Simulation summary

We ran r2SCAN on PdMo₅V₆ in #71 and found that its bulk modulus is 233 GPa.

When Al₂MgGe₂ in #164 is calculated with r2SCAN, the bulk modulus is 67 GPa.

When Nb₂BaO₄ in #57 is calculated with r2SCAN, the bulk modulus is 153 GPa.

When Zn₃Ni₄V in #123 is calculated with r2SCAN, the bulk modulus is 182 GPa.

We ran r²SCAN+rVV10 on Sr3Ir in Cmcm and found that its bulk modulus is 24 GPa.

We ran PBEsol on FeB in Pnma and found that its bulk modulus is 318 GPa. In experiments on FeB (Pnma), the bulk modulus is 248 GPa (powder, X-ray diffraction in a diamond anvil cell to 24 GPa).

When AlAg₄La in #65 is calculated with r2SCAN, the bulk modulus is 87 GPa.

We ran r2SCAN on Cu₃TaPo₄ in #42 and found that its bulk modulus is 32 GPa.